Calculated properties

Rb3PO4·7H2O (No. 4)
functional: DFT-r2SCAN
zz component of the P electric-field-gradient tensor in its principal axis system: 0.66 ×10²¹ V/m²
EFG asymmetry (P): 0.42

ZnMoO4 (P-1)
functional: DFT-HSE06
calculated band gap: 5.32 eV
measured: optical gap = 3.96 eV (roughly, as the cut-off of a 2 mm thickness, at an unstated temperature, by optical transmission, on a single crystal)

Ir2O9Sr3 (No. 167)
functional: DFT-r2SCAN
density: 7.21 g/cc
energy relative to competing phases: 26 meV per atom
cohesive energy: 5.09 eV/atom

BiCsGeS4 (No. 14), structure relaxed with r2SCAN+rVV10
functional: DD-RSH-CAM with spin-orbit coupling
calculated smallest direct band-gap energy E_g,dir: 2.90 eV

C10H6Cl4GaNSe2 (No. 2)
functional: r2SCAN+rVV10
ΔE(VB1–VB2): 0.29 eV

Heusler Co2FeGa, +0.8% isotropic strain within the (001) plane
functional: DFT-PBEsol
lowest zone-center optical phonon frequency (negative if imaginary): 214.7 1/cm

Ba4MnO12Sn3 (No. 229), (110) facet, outermost layer half a layer of O, subsurface Ba2Sn2O2, from the bulk band edges
functional: DFT-HSE06
surface electron affinity χ: 4.84 eV

MgRh2Y6 (No. 71)
functional: DFT-r2SCAN
net magnetic moment μ: 0.00 Bohr magnetons per atom

S8V4Zn (No. 216), (100) facet
functional: DFT-r2SCAN
surface energy: 0.38 J m⁻²

Ag3Ba3In (No. 63)
functional: DFT-r2SCAN
worst-axis ρ_0λ: 53.1 ×10⁻¹⁶ Ω m²

NbO10P2Ta (No. 38)
functional: DFT-HSE06
lowest zone-center optical phonon frequency (negative if imaginary): 47.76 1/cm

Ir(110) [Fm-3m]/Sc2Si2O7(110) [C2/m] interface
functional: r2SCAN+rVV10 with HSE06 band edges
remark: this method failed a lab check: a barrier's change between two metals on one substrate
electron barrier height: 2.35 eV
hole barrier height: 4.03 eV

As2La6Se3Te (No. 12)
functional: r2SCAN+rVV10
width of the hyperbolic frequency range: 0.00 eV
average imaginary part of the interband relative permittivity (800–2500 nm): 3.9

MgZr2Fe (P4/mmm)
functional: r2SCAN+SOC
local orbital moment on Fe for spin quantisation along the c axis: 0.039 Bohr magnetons

R-3m RbPrSe2(0001) on R-3 BiI3(0001)
functional: r2SCAN+rVV10
work of interfacial separation: 0.201 J m⁻²
minimum distance across the interface d_min: 3.75 angstrom
dipole-induced potential shift at the interface: -1.75 eV

Mg6MnO8Zn (No. 123), at a temperature of 300 K
functional: r2SCAN+U
lattice contribution to the thermal conductivity parallel to a: 21 W/mK
lattice thermal conductivity along [010]: 21 W/mK
κ_L along c: 21 W/mK

AlN (No. 136), self-trapped hole
functional: DFT-r2SCAN
remark: no self-trapped carrier was found
self-trapping energy: 0.00 eV

Rb2GeF6 (P63mc)
functional: DFT-r2SCAN
m* of holes parallel to the (001) plane: 28 mₑ
hole effective mass along [001]: 30 mₑ

YCu3S3 (P-31m)
functional: DFT-r2SCAN
⟨V_Bader⟩(Y): 14.1 Å^3
⟨V_Bader⟩(Cu): 12.8 Å^3
⟨V_Bader⟩(S): 23.2 Å^3

Ru3Ir5 (I-4m2)
functional: DFT-r2SCAN
PDOS(E_F) of ruthenium 4d orbitals per eV per atom of Ru: 1.02
PDOS(E_F) of iridium 5d orbitals per eV per atom of Ir: 0.71

AcBiLi (No. 187), (20-21) facet
functional: DFT-PBEsol
surface energy: 0.77 J m⁻²

AgFeLa2N (No. 123)
functional: DFT-r2SCAN
average imaginary part of the interband relative permittivity (800–2500 nm): 28

AsCTa2 (No. 160)
functional: DFT-r2SCAN
shear modulus G: 132 GPa
modulus of elasticity: 333 GPa
Poisson's coefficient ν: 0.26
density: 13.2 g/cc
bulk modulus: 231 GPa
universal anisotropy index (5G_V/G_R + K_V/K_R − 6): 0.34

B3Ba3F5O9Sr4 (No. 186)
functional: DFT-r2SCAN
fluorine 2p occupation number per atom: 5.8
centre of gravity of the occupied F 2p states with respect to the top of the valence band: -3.23 eV